Calculated properties

According to an estimate of Ce³⁺'s light (PBEsol ΔSCF and a learned potential's force constants, scaled to measurement), dolomite (CaMg(CO<sub>3</sub>)<sub>2</sub>) has an estimated energy of Ce³⁺'s 5d-4f emission of 3.77 eV.

According to an estimate of Ce³⁺'s light (r2SCAN+U ΔSCF and a learned potential's force constants, scaled to measurement), Rb<sub>2</sub>NaGdH<sub>6</sub> (Fm-3m, cubic) has an estimated energy of Ce³⁺'s 5d-4f emission of 1.87 eV.

At the an estimate of Ce³⁺'s light (r2SCAN+U ΔSCF and a learned potential's force constants, scaled to measurement) level, LaAlTeO<sub>6</sub> (P-31c, trigonal) shows an estimated energy of Ce³⁺'s 5d-4f emission of 3.22 eV.